Calculated properties

InNiSe<sub>8</sub>V<sub>4</sub> (F-43m) was studied in PET-OMat-S (machine-learned potential), where its lowest Γ-point phonon frequency excluding acoustic modes (imaginary reported as negative) equals 82.10 1/cm. Within DFT-r2SCAN, Ba<sub>2</sub>InO<sub>6</sub>Zr (Fm-3m) is found to have a spontaneous magnetization of 0.077 T and an electron spin polarisation at ε<sub>F</sub> of -99 %. Within DFT-r2SCAN, Ag<sub>3</sub>BaLa<sub>2</sub> (P4/mmm) is found to have a hyperbolic window width of 0.00 eV and a ⟨ε<sub>2</sub>^inter⟩ (800–2500 nm) of 23. Within DFT-r2SCAN, AgMg<sub>5</sub>Rh<sub>2</sub> (Pbam) is found to have a per-atom electron population of the occupied Rh(4d) states of 9.0, a band center ε_4d − E<sub>F</sub> of occupied Rh states of -1.98 eV, a per-atom electron population of the occupied Ag(4d) states of 9.9 and a band center ε_4d − E<sub>F</sub> of occupied Ag states of -5.76 eV. Co<sub>4</sub>Ni<sub>5</sub> (I4/mmm) was studied in DFT-r2SCAN, where its unit cell dimension a equals 7.412 Å, its c equals 3.474 Å, its calculated density equals 9.210 g/cm3, its mean nearest-neighbour (NN) spacing equals 2.440 Å and its shortest interatomic contact equals 2.423 Å. Cu<sub>2</sub>Ga<sub>7</sub>Sr<sub>3</sub> (R-3m) was studied in DFT-r2SCAN (remark: metallic, and in good metals electrons carry most of the heat), where its Pugh ratio (K/G) equals 1.51, its longitudinal speed of sound equals 4.31 km s⁻¹, its shear-wave speed c<sub>s</sub> equals 2.56 km s⁻¹, its Debye velocity equals 2.83 km s⁻¹, its θ<sub>D</sub> equals 310 K and its minimum phonon thermal conductivity equals 0.71 W/mK. FeV (Pm-3m) was studied in DFT-r2SCAN, where its ratio of absorption cross-section to particle volume for a small sphere suspended in water at wavelengths of 400 to 700 nm equals 10 μm²/μm³ and its ratio of absorption cross-section to particle volume for a small sphere suspended in water at wavelengths of 700 to 1350 nm equals 6.2 μm²/μm³. CdS(0001)A [P6<sub>3</sub>mc]/Ga<sub>2</sub>O<sub>3</sub>(0001) [R-3c] was studied in r2SCAN+rVV10, where its work per unit area to separate the interface into two free surfaces equals 1.09 J/m², its shortest nearest-neighbor distance across the interface equals 2.32 Å and its interfacial dipole shift equals -0.20 eV. Within DFT-r2SCAN, the (01-12) surface of C<sub>3</sub>NTa<sub>6</sub> (R3) (2 Ta termination above 2 C) is found to have a work function φ of 3.67 eV. Within AK13, BiInS<sub>4</sub> (P2/c) is found to have an electron band mass of 0.34 m0. Within DFT-r2SCAN, Ba2GdBiO6 (C2/m) is found to have an energy above the convex hull of 0.0 meV per atom, a cohesive energy (E<sub>coh</sub>) of 5.37 eV per atom, a calculated density of 7.57 g/cm3 and a SOC-corrected formation energy of -2.585 eV per atom. Within r2SCAN shifted to the HSE06 gap, BaCu<sub>2</sub>Se<sub>2</sub> (P-3m1) is found to have a calculated absorption onset energy minus bandgap of 0.07 eV, a direct optical absorption onset E<sub>onset</sub> at 10 μm⁻¹ of 2.52 eV, a direct-transition absorption coefficient α(589 nm) of 3.8 per μm and a photovoltaic efficiency limit of a 0.5 μm film from direct optical transitions of 27.3 %. GaHf<sub>3</sub>Zn<sub>2</sub> (P4/mmm) was studied in DFT-r2SCAN, where its D(E) averaged from about 0.2 eV below to about 0.2 eV above E<sub>F</sub> equals 0.538 states/eV per atom, its unscreened plasma energy averaged over polarisation directions equals 3.515 eV, its ω<sub>p</sub> (basal plane) equals 4.008 eV, its Drude plasma frequency for light polarized along c equals 2.223 eV, its direction-averaged resistivity scaling figure of merit (ρ<sub>0λ</sub>) equals 18.40 10⁻¹⁶ Ω m² and its basal-plane ρλ equals 13.78 10⁻¹⁶ Ω m². As<sub>2</sub>HfRb<sub>2</sub>S<sub>6</sub> (P-3) was studied in r2SCAN+rVV10, where its per-atom electron population of the occupied S(3p) states equals 4.7 and its S 3p-band center vs. VBM (occupied states) equals -1.98 eV. Within r2SCAN+rVV10 and r2SCAN, ordered Ga<sub>0.8</sub>Al<sub>0.2</sub>Sb (R3m) (remark: signs depend on the cell's orientation) is found to have a piezoelectric strain coefficient d<sub>15</sub> of 2.7 pC/N, a piezoelectric strain coefficient d<sub>22</sub> of 1.8 pC/N, a piezoelectric strain coefficient d<sub>31</sub> of 1.2 pC/N and a piezoelectric strain coefficient d<sub>33</sub> of -2.4 pC/N. Within r2SCAN+rVV10, CuSrTe<sub>3</sub>Y (Cmcm) is found to have a per-atom electron population of the occupied Y(4d) states of 2.0, a per-atom electron population of the occupied Cu(3d) states of 9.8, a Cu 3d-band center vs. VBM (occupied states) of -2.23 eV, a per-atom electron population of the occupied Te(5s) states of 1.8, a Te 5s-band center vs. VBM (occupied states) of -11.09 eV and a per-atom electron population of the occupied Te(5p) states of 4.9. Within DFT-HSE06, an oxygen-on-arsenic substitution in ordered InAs<sub>0.75</sub>P<sub>0.25</sub> (Pmm2) (2g site at (0, 0.25, 0.75)) is found to have a transition level ε(+1/0) measured from the VBM of 0.64 eV and a transition level ε(+1/0) measured down from the CBM of 0.00 eV. Within DFT-r2SCAN, a neutral niobium-site vacancy in M-Nb<sub>2</sub>O<sub>5</sub> (I4/mmm) (Wyckoff 8i, x = 0.4, y = 0, z = 0, niobium-rich growth) is found to have a formation energy of 11.07 eV. Within DFT-r2SCAN, CIn<sub>2</sub>Ti<sub>6</sub> (Fm-3m) is found to have a volume scaling exponent of the magnetic moment of 4.07 and a bulk modulus of elasticity of 112 GPa. Within DFT-r2SCAN, B2 RuSc (Pm-3m) is found to have a volume of 16.3 Å3/atom. In the lab, it shows a volume of 16.43 Å³/atom (diffraction). Within DFT (LDA), the (001) surface of CdHgTe2 (Pnma) (12.1 Å film) is found to have a surface electron affinity of 3.92 eV. Co<sub>5</sub>Ti (Cmmm) was studied in DFT-r2SCAN, where its ⟨V<sub>Bader</sub>⟩(Ti) equals 9.1 Å³ and its ⟨V<sub>Bader</sub>⟩(Co) equals 11.9 Å³. Within optB88-vdW, CoRh7Al8 (Fd-3m) (far pair) is found to have a D(E) averaged from about 0.4 eV below to about 0.4 eV above E<sub>F</sub> of 0.367 states/eV per atom. Within r2SCAN+rVV10, Ba<sub>2</sub>GaSe<sub>5</sub>Zr (Cmc2<sub>1</sub>) is found to have an average Bader charge of Ba of 1.44 e, an average Bader charge of Ga of 0.92 e, an average Bader charge of Zr of 1.91 e and an average Bader charge of Se of -1.14 e. Within r2SCAN+rVV10 with HSE06 band edges, P-3m1 ZrS2(0001) on P63mc ZnO(0001)A is found to have a valence band lineup (film measured from the substrate) of 1.10 eV and a conduction band lineup (film measured from the substrate) of 0.247 eV. Ca<sub>5</sub>Ni<sub>4</sub> (C2/m) was studied in DFT-r2SCAN, where its density of states at the Fermi level equals 0.48 per eV per atom. Within r2SCAN+rVV10, HfN(100) [Fm-3m]/MoSe<sub>2</sub>(0001) [P6<sub>3</sub>/mmc] is found to have a shortest nearest-neighbor distance across the interface of 2.88 Å and an interfacial dipole shift of -2.15 eV. Within rev-vdW-DF2, BaCa2Zn2Cd2 (R-3m) is found to have a D(E) averaged from about 0.4 eV below to about 0.4 eV above E<sub>F</sub> of 0.766 states/eV per atom. Al<sub>2</sub>NiTi (P3m1) was studied in DFT-PBEsol, where its volume equals 14.3 Å3/atom. C<sub>10</sub>H<sub>18</sub>O<sub>5</sub> (C2) was studied in r2SCAN+rVV10, where its effective mass of holes in the b direction equals 40 m0. Within DFT-r2SCAN, Ga<sub>2</sub>LaNi<sub>2</sub> (P4/nmm) (remark: elastically unstable) is found to have an elastic constant C<sub>11</sub> of 170 GPa, an elastic constant C<sub>12</sub> of 61.2 GPa, an elastic constant C<sub>13</sub> of 90.8 GPa, an elastic constant C<sub>33</sub> of 137 GPa, an elastic constant C<sub>44</sub> of -0.9 GPa and an elastic constant C<sub>66</sub> of 0.4 GPa. CuO<sub>6</sub>RuSr<sub>2</sub> (R3) was studied in PBEsol+DMFT, where its maximum PM-phase persistent d-shell moment equals 1.526 μ_B and its largest instantaneous d-shell magnetic moment equals 2.185 μ_B.